Simulation summary

HSE06 hybrid DFT gives silver niobate [C2/m] a calculated Eg (direct) of 3.13 eV. In the lab, AgNbO3 (Pbcm) shows an optical gap of 2.8 eV (roughly, at an unstated temperature, by optical absorption, on a polycrystal). PBE+D3 gives Cs2ZnSn3Se8 [P212121] a calculated Eg (direct) of 1.05 eV. Experimentally, Cs2ZnSn3Se8 (P212121) has a band gap of 2.12 eV (orthorhombic). HSE06 hybrid DFT predicts that C19H11NO2 [Pc] has a calculated Eg (direct) of 2.12 eV and a calculated Eg^SOC of 2.12 eV. GW (G₀W₀@r²SCAN) gives tristrontium tungstate [P21/c] a calculated Eg (direct) of 5.31 eV, a renormalisation factor Z at the valence-band maximum of 0.75, a quasiparticle residue at the bottom of the conduction band of 0.81, a calculated Eg^SOC of 5.08 eV and a calculated min. direct gap (incl. SOC) of 5.26 eV.